Calculated properties

Sc4Pd2Al in R-3m by v2-sregTM → DOS near E_F (about ±0.4 eV) 0.873 states/eV per atom
chalcopyrite P2SnZn by PBEsol → lowest zone-center optical phonon frequency (negative if imaginary) 79.62 1/cm, average κ_L at 300 K 38.98 W/(m K), κ_L perpendicular to c at 300 K 38.10 W/(m K), lattice contribution to the c-axis thermal conductivity at 300 K 40.74 W/(m K), mean κ_lat of the monoisotopic crystal at T = 300 K 44.95 W/(m K) [measured: thermal conductivity 4.2 W/(m K) (polycrystal, 300 K, flash thermal diffusivity)]
TiNbVW in F-43m by r2SCAN → average volume of titanium atoms by Bader partitioning 11.1 Å³, average volume of niobium atoms by Bader partitioning 17.1 Å³, average volume of vanadium atoms by Bader partitioning 12.8 Å³, average volume of tungsten atoms by Bader partitioning 23.9 Å³
fcc Au (100) on a cubic CsHgF3 (100) substrate by r2SCAN+rVV10 (remark: this method failed a lab check: work of separation) → interface separation energy 0.943 J/m2
IrIn3 in Pnma, (110) surface, 13.9 Å film by PET-OMAD-S (machine-learned potential) → surface energy 0.92 J/m2
rhombohedral cadmium lanthanum vanadium oxide (CdLa2VO6) in R-3, rhombohedral, at the lattice parameters of MgLa2VO6 by r2SCAN+D3(BJ) → maximum local spin moment 0.796 μ_B
tetragonal TiRh5Zn4 intermetallic in P4/mmm, tetragonal by r2SCAN → mean Bader charge on titanium atoms 1.54 e, mean Bader charge on rhodium atoms -0.66 e, mean Bader charge on zinc atoms 0.44 e
monoclinic As2SbY in Pm, monoclinic by r2SCAN+rVV10 → DOS at E_F 0.041 per eV per atom
tetragonal barium zirconium nitride (BaZrN2) in I-42d, tetragonal by SevenNet-0+D3(BJ) (machine-learned potential) → polycrystalline shear modulus in the Voigt-Reuss-Hill approximation 18.50 GPa, Hill-averaged Young's modulus 50.80 GPa, elastic stiffness constant C11 144.3 GPa, elastic stiffness constant C12 65.38 GPa, elastic stiffness constant C13 70.53 GPa, elastic stiffness constant C33 57.40 GPa
tetragonal europium bismuth oxide (Eu4Bi2O) in I4/mmm, tetragonal by r2SCAN+rVV10 → real part of the dielectric constant at a wavelength of 633 nm 8.8, ε_2 at 633 nm 5.7
tetragonal MgAu4 intermetallic in I4/m, tetragonal by r2SCAN → DOS at E_F 0.27 per eV per atom
cubic TiRuRhGa intermetallic in F-43m, cubic by r2SCAN → ε″ (interband, 0.5 eV) 17, ε″ (interband, 0.75 eV) 14, ε″ (interband, 1 eV) 23, ε″ (interband, 1.25 eV) 29, ε″ (interband, 1.5 eV) 27, ε″ (interband, 2 eV) 25
NaTi3F10 in Fdd2 by r2SCAN+U → average volume of sodium atoms by Bader partitioning 9.2 Å³, average volume of titanium atoms by Bader partitioning 8.1 Å³, average volume of fluorine atoms by Bader partitioning 16.6 Å³
AgTiO(AsO4) in C2/c by r2SCAN shifted to the HSE06 gap → n(0) 2.10, electronic contribution to the dielectric constant 4.41, n(589 nm) 2.19, Δn (long-wavelength limit) 0.253, double refraction for 589 nm light 0.312, reciprocal dispersive power 16
hexagonal ZrRhAu intermetallic in P63/mmc, hexagonal by r2SCAN → ε″ (interband, 3 eV) 18, ε″ (interband, 5 eV) 13
cubic Li3Au intermetallic in Fm-3m, cubic by WC → formation energy from the elements -0.39 eV/atom